## Na5Hf2F13 in C2/m
r²SCAN results
shear modulus: 24.1 GPa
Young's modulus: 62.5 GPa
Poisson ratio: 0.30
density: 4.55 g/cm³
hydrostatic bulk modulus: 51.9 GPa
universal anisotropy index: 0.78

## InCu<sub>2</sub>S<sub>3</sub> in Fdd2, orthorhombic
r²SCAN results
shear modulus: 25.8 GPa
Young's modulus: 69.8 GPa
Poisson ratio: 0.35
density: 4.73 g/cm³
hydrostatic bulk modulus: 78.1 GPa
universal anisotropy index: 1.2

## Pb<sub>3</sub>Sb<sub>2</sub>Te<sub>2</sub>S<sub>4</sub> in R-3m, rhombohedral
r2SCAN+rVV10 results
shear modulus: 24.9 GPa
Young's modulus: 61.9 GPa
Poisson ratio: 0.24
density: 6.75 g/cm³
hydrostatic bulk modulus: 39.0 GPa
universal anisotropy index: 1.2

## AlGa<sub>2</sub>Te<sub>3</sub> in C2/m, monoclinic
r2SCAN+rVV10 results
shear modulus: 14.5 GPa
Young's modulus: 35.9 GPa
Poisson ratio: 0.24
density: 4.94 g/cm³
hydrostatic bulk modulus: 19.1 GPa
universal anisotropy index: 2.6

## Rh<sub>3</sub>Zr<sub>2</sub>Si in R-3m, rhombohedral
r²SCAN results
shear modulus: 88.4 GPa
Young's modulus: 232 GPa
Poisson ratio: 0.31
density: 9.05 g/cm³
hydrostatic bulk modulus: 205 GPa
universal anisotropy index: 0.71

## Hf2Ru5SiB2 in P4/mbm
r²SCAN results
shear modulus: 142 GPa
Young's modulus: 363 GPa
Poisson ratio: 0.28
density: 11.7 g/cm³
hydrostatic bulk modulus: 270 GPa
universal anisotropy index: 0.13

## Ba<sub>6</sub>Se<sub>5</sub> in C2/m, monoclinic
r2SCAN+rVV10 results
shear modulus: 18.9 GPa
Young's modulus: 47.4 GPa
Poisson ratio: 0.25
density: 4.73 g/cm³
hydrostatic bulk modulus: 32.0 GPa
universal anisotropy index: 1.0

## Fe<sub>4</sub>YbGe<sub>2</sub> in P4<sub>2</sub>/mnm, tetragonal
r²SCAN results
shear modulus: 46.5 GPa
Young's modulus: 122 GPa
Poisson ratio: 0.32
density: 8.48 g/cm³
hydrostatic bulk modulus: 112 GPa
universal anisotropy index: 0.82

## FeMnSi in P-62m, hexagonal
r²SCAN results
shear modulus: 87.2 GPa
Young's modulus: 223 GPa
Poisson ratio: 0.28
density: 6.36 g/cm³
hydrostatic bulk modulus: 167 GPa
universal anisotropy index: 0.83

## AlAg<sub>7</sub>F<sub>12</sub> in P-1, triclinic
r²SCAN results
shear modulus: 13.7 GPa
Young's modulus: 37.7 GPa
Poisson ratio: 0.38
density: 6.17 g/cm³
hydrostatic bulk modulus: 41.2 GPa
universal anisotropy index: 2.1

## SrHf2F10 in C2/c
r²SCAN results
shear modulus: 20.9 GPa
Young's modulus: 54.0 GPa
Poisson ratio: 0.29
density: 5.55 g/cm³
hydrostatic bulk modulus: 42.8 GPa
universal anisotropy index: 2.7

## CuNi<sub>4</sub>Ca in P-6m2, hexagonal
r²SCAN results
shear modulus: 67.3 GPa
Young's modulus: 173 GPa
Poisson ratio: 0.28
density: 6.90 g/cm³
hydrostatic bulk modulus: 133 GPa
universal anisotropy index: 0.09

## IrMo<sub>2</sub>B<sub>2</sub> in Pnnm, orthorhombic
r²SCAN results
shear modulus: 156 GPa
Young's modulus: 403 GPa
Poisson ratio: 0.29
density: 12 g/cm³
hydrostatic bulk modulus: 326 GPa
universal anisotropy index: 0.41

## Cs<sub>2</sub>GeCl<sub>2</sub>F<sub>2</sub> in Pnma, orthorhombic
r2SCAN+rVV10 results
shear modulus: 8 GPa
Young's modulus: 20 GPa

## Au<sub>5</sub>MgTe in P4/mmm, tetragonal
r²SCAN results
shear modulus: 20.9 GPa
Young's modulus: 58.6 GPa
Poisson ratio: 0.40
density: 13.5 g/cm³
hydrostatic bulk modulus: 101 GPa
universal anisotropy index: 0.24

## InZn<sub>6</sub>Sr<sub>12</sub> in Im-3, cubic
r²SCAN results
shear modulus: 9.6 GPa
Young's modulus: 24.6 GPa
Poisson ratio: 0.28
density: 3.67 g/cm³
hydrostatic bulk modulus: 18.8 GPa
universal anisotropy index: 0.17

## ZnNdCsSe<sub>3</sub> in Cmcm, orthorhombic
r²SCAN results
shear modulus: 13.4 GPa
Young's modulus: 33.9 GPa

## VIn<sub>3</sub>O<sub>7</sub> in Cmcm, orthorhombic
r²SCAN results
shear modulus: 68.8 GPa
Young's modulus: 182 GPa
Poisson ratio: 0.32
density: 6.40 g/cm³
hydrostatic bulk modulus: 158 GPa
universal anisotropy index: 2.1

## Sn<sub>3</sub>Sc<sub>5</sub>Se in P6<sub>3</sub>/mcm, hexagonal
r²SCAN results
shear modulus: 56.5 GPa
Young's modulus: 137 GPa
Poisson ratio: 0.21
density: 5.44 g/cm³
hydrostatic bulk modulus: 78.1 GPa

## ordered Hf<sub>0.5</sub>Zr<sub>0.5</sub> in P-6m2, hexagonal
r2SCAN+rVV10 results
shear modulus: 53 GPa
Young's modulus: 136 GPa

## TiHfBiTlO<sub>6</sub> in R3m, rhombohedral
r²SCAN results
shear modulus: 39 GPa
Young's modulus: 105 GPa

## MoCa<sub>3</sub>O<sub>6</sub> in P2<sub>1</sub>/c, monoclinic
r²SCAN results
shear modulus: 67 GPa
Young's modulus: 172 GPa

## Ti<sub>2</sub>CN in Imma, orthorhombic
PBEsol results
shear modulus: 211 GPa
Young's modulus: 507 GPa
observed: Ti2CN (alloy, Fm-3m): Young's modulus = 430 GPa (sound velocity)

## Al<sub>2</sub>InSc<sub>2</sub> in Cmmm, orthorhombic
r²SCAN results
shear modulus: 56.6 GPa
Young's modulus: 138 GPa
Poisson ratio: 0.22
density: 4.33 g/cm³
hydrostatic bulk modulus: 81.5 GPa
universal anisotropy index: 0.32

## CuNiP in P4/nmm, tetragonal
r²SCAN results
shear modulus: 35.0 GPa
Young's modulus: 97.7 GPa
Poisson ratio: 0.40
density: 7.05 g/cm³
hydrostatic bulk modulus: 154 GPa
universal anisotropy index: 1.5

## SrMg8Ir4 in I4/mmm
r²SCAN results
shear modulus: 29.0 GPa
Young's modulus: 78.7 GPa
Poisson ratio: 0.36
density: 7.20 g/cm³
hydrostatic bulk modulus: 91.4 GPa

## Ti<sub>5</sub>C<sub>3</sub>As<sub>2</sub> in R-3m, rhombohedral
r²SCAN results
shear modulus: 91 GPa
Young's modulus: 236 GPa

## La<sub>3</sub>Sb<sub>2</sub>S in P-3m1, trigonal
r2SCAN+rVV10 results
shear modulus: 36.6 GPa
Young's modulus: 92.4 GPa
Poisson ratio: 0.26
density: 6.09 g/cm³
hydrostatic bulk modulus: 64.7 GPa
universal anisotropy index: 1.5

## VMnF<sub>7</sub> in C2/m, monoclinic
r2SCAN+U results
shear modulus: 18 GPa
Young's modulus: 44 GPa

## ZnBi<sub>2</sub>O<sub>6</sub> in P4<sub>2</sub>/mnm, tetragonal
r²SCAN results
shear modulus: 60.0 GPa
Young's modulus: 159 GPa
Poisson ratio: 0.32
density: 8.35 g/cm³
hydrostatic bulk modulus: 144 GPa
universal anisotropy index: 2.0

## AlTi36N40 in P-4
r²SCAN results
shear modulus: 187 GPa
Young's modulus: 459 GPa

## BaSrHfSnO6 in F-43m
r²SCAN results
shear modulus: 103 GPa
Young's modulus: 257 GPa
Poisson ratio: 0.25
density: 7.33 g/cm³
hydrostatic bulk modulus: 169 GPa
universal anisotropy index: 0.04